{"formula": "RuSe2 (pyrite type, Pa-3, 12 atoms per cell, X-ray diffraction)", "source": "measured", "unit cell volume [Å³]": 209}
{"formula": "Mn3SnC (cubic antiperovskite, Pm-3m, Z = 1, powder, 300 K, x-ray diffraction)", "source": "measured", "unit cell volume [Å³]": 63}
{"formula": "Eu2Ti2O7 (Fd-3m, Z = 8, X-ray diffraction)", "source": "measured", "unit cell volume [Å³]": 1060}
{"formula": "ThB6 (cP7, Pm-3m, 7 atoms per cell)", "source": "measured", "unit cell volume [Å³]": 70}
{"formula": "VB2 (P6/mmm, 3 atoms per cell, polycrystal, X-ray diffraction)", "source": "measured", "unit cell volume [Å³]": 24}
{"formula": "TaIrGe (cubic half-Heusler (LiAlSi-type), F-43m, Z = 4, powder XRD)", "source": "measured", "unit cell volume [Å³]": 212}
{"formula": "EuAl2 (Fd-3m, 24 atoms per cell, powder)", "source": "measured", "unit cell volume [Å³]": 536}
{"formula": "IrMn3 (γ', ordered Cu3Au type, Pm-3m, 4 atoms per cell)", "source": "measured", "unit cell volume [Å³]": 55}
{"formula": "Cs2NaFeCl6 (Fm-3m, Z = 4, 30 K, neutron powder diffraction)", "source": "measured", "unit cell volume [Å³]": 1090}
{"formula": "FeCo (CsCl type (B2), Pm-3m, Z = 1)", "source": "measured", "unit cell volume [Å³]": 23}
{"formula": "CrTe (NiAs type, P63/mmc, 4 atoms per cell)", "source": "measured", "unit cell volume [Å³]": 85}
{"formula": "Fe2H16S2O17 (P-1, 74 atoms per cell, diffraction)", "source": "measured", "unit cell volume [Å³]": 688}